r²SCAN run on yttrium manganese tin sulfide (Y6MnSn2S14) [P3] (remark: without LO-TO splitting) finished: highest-frequency Γ mode without LO–TO splitting = 393 cm^-1
r²SCAN run on LuPdIn intermetallic [P-62m] finished: EFG tensor eigenvalue Vzz for Lu = 7.47 ×10²¹ V/m², quadrupole asymmetry parameter for lutetium = 0.10, Lu NQCC (absolute value) = 630 MHz, highest NQR transition frequency for Lu = 135 MHz, EFG tensor eigenvalue Vzz for In = -6.76 ×10²¹ V/m², quadrupole asymmetry parameter for indium = 0.98
r2SCAN+rVV10 run on hafnium tungstate [P-3m1] finished: E_hull = 77 meV/atom, crystal binding energy relative to isolated atoms = 6.88 eV atom⁻¹, D_calc = 6.62 g/cc, ΔEf with SOC = -2.662 eV atom⁻¹
r²SCAN run on Ag4ZnGa5 intermetallic [C2/m] finished: elastic shear modulus = 25.3 GPa, E-modulus = 68.1 GPa, lateral contraction ratio ν = 0.34, D_calc = 7.95 g/cc, bulk modulus B = 71.0 GPa, universal anisotropy index (5G_V/GR + KV/KR − 6) = 1.1
r²SCAN run on LaIr2Sn4 intermetallic [Pnma] finished: product of resistivity and electron mean free path along the least favourable axis = 129 ×10⁻¹⁶ Ω m²
r²SCAN run on Ca2NiRhSn4 intermetallic [Amm2] finished: calculated band-gap energy (incl. SOC) = 0.00 eV
r2SCAN+rVV10 run on magnesium zirconium oxide (MgZr6O12) [R-3] finished: hyperbolic bandwidth = 0.00 eV, chroma in the L*a*b* color space = 12, lightness in CIE L*a*b* colour space = 33, a* (redness/greenness) = 8, b* = -9, smallest eigenvalue of the plasma frequency tensor = 0.82 eV
r2SCAN+D4 run on cesium lutetium sulfide (CsLu7S11) [Cmce] finished: lattice parameter a = 15.204 angstrom, cell length b = 13.318 angstrom, length of lattice vector c = 18.734 angstrom; vs measured: a = 15.228, b = 13.357, c = 18.777 Å (293 K, diffraction, on the paper's own axes)
r²SCAN run on Sc6Ir2In intermetallic [Immm] finished: average atomic basin volume of scandium from Bader analysis = 14.5 Å^3, average atomic basin volume of iridium from Bader analysis = 33.0 Å^3, average atomic basin volume of indium from Bader analysis = 40.0 Å^3
r2SCAN+rVV10 run on tetragonal titanium trialuminide (101) on tetragonal zinc tin antimonide (110) finished: closest atomic contact across the interface = 2.59 angstrom, interface dipole = -0.04 eV
vdW-DF-C09 run on InCu3 intermetallic [P-6m2] finished: average vF = 9.074 10⁵ m/s
r2SCAN + SOC run on alane [Fd-3m] finished: r²SCAN energy gap with spin-orbit interaction = 3.83 eV; vs measured: AlH3 (R-3c): optical gap 3.72 eV (powder, UV-vis diffuse reflectance absorption edge)
r2SCAN+rVV10 shifted to the HSE06 gap run on SrCuPS4 [I-4] finished: no(589 nm) = 2.47, n (E ∥ c, λ = 589 nm) = 2.24
r2SCAN+rVV10 run on MoTe2 [C2/m] finished: elastic shear modulus = 18.9 GPa, E-modulus = 48.6 GPa, lateral contraction ratio ν = 0.29, D_calc = 7.41 g/cc, bulk modulus B = 27.0 GPa, universal anisotropy index (5G_V/GR + KV/KR − 6) = 8.7; vs measured: MoTe2 (P63/mmc): density 7.7 g/cm³, bulk modulus 39.4 GPa (by x-ray diffraction under pressure, on a powder)
r2SCAN+rVV10 run on SiO2-GeO2-Al2O3-ZnO glass (molar ratio 77.1:10.4:4.2:8.3) (remark: a learned potential made the glass) finished: material density = 2.482 g/cc, E-modulus = 60.994 GPa, average cation coordination = 3.995, mean bond distance = 1.674 angstrom, formation energy per atom = -2.757 eV atom⁻¹
HSE06 run on Si→Ge substitution at the NiSi(212)/Si(001) junction interface, 1.69 × 10¹⁴ atoms per square centimeter (remark: an idealized interface; the same calculation in r2SCAN failed its lab check) finished: n-type Schottky barrier height = 0.74 eV, p-type SBH = 0.41 eV
r2SCAN+rVV10 shifted to the HSE06 gap run on AsOBr [C2] finished: direct absorption onset at α = 1 μm⁻¹ = 3.62 eV, calculated E_onset − Eg = 0.00 eV, direct absorption onset at α = 10 μm⁻¹ = 4.05 eV, direct contribution to the absorption coefficient at 589 nm = 0.00 per μm, limiting efficiency of a 0.5-micrometre-thick solar cell based on the direct absorption spectrum = 0.8 %
r2SCAN+D3(BJ) run on PbF4 [C2/c] (remark: doubtful) finished: hole effective mass mh* harmonically averaged over directions = 2.850 m₀
LDA run on nickel germanide [P2_13] (remark: doubtful: the average over energy may be far from the value at the Fermi level itself, and can even change the other way) finished: near-Fermi-level density of states (DOS, window half-width ≈ 0.2 eV) = 0.401 states/eV per atom
r²SCAN run on manganese platinum selenide (MnPt2Se6) [P-31m], (0001) face finished: surface ionization energy = 5.63 eV
r²SCAN run on PdPt9Sn2 [P4/mmm] finished: absorption cross section per particle volume (C_abs/V) for a small sphere immersed in water, 400 to 700 nm = 13 μm²/μm³, absorption cross section per particle volume (C_abs/V) for a small sphere immersed in water, 700 to 1350 nm = 3.7 μm²/μm³
HSE06 run on V4ZnC2As [P-6m2], +0.75% strain applied along the [11-20] axis finished: near-Fermi-level density of states (DOS, window half-width ≈ 0.2 eV) = 0.364 states/eV per atom, elastic strain energy = 0.715 meV/atom, axial stress under uniaxial loading (tensile positive) = 2.409 GPa
r2SCAN+rVV10 run on C19H16N2O2 [P-1] finished: average partial charge on carbon by Bader partitioning = 0.15 e, average partial charge on hydrogen by Bader partitioning = 0.06 e, average partial charge on oxygen by Bader partitioning = -1.18 e, average partial charge on nitrogen by Bader partitioning = -0.65 e
r²SCAN run on Nb4SnC2S [P-6m2] finished: elastic tensor component C11 = 280 GPa, elastic tensor component C12 = 97.7 GPa, elastic tensor component C13 = 144 GPa, elastic tensor component C33 = 292 GPa, elastic tensor component C44 = 103 GPa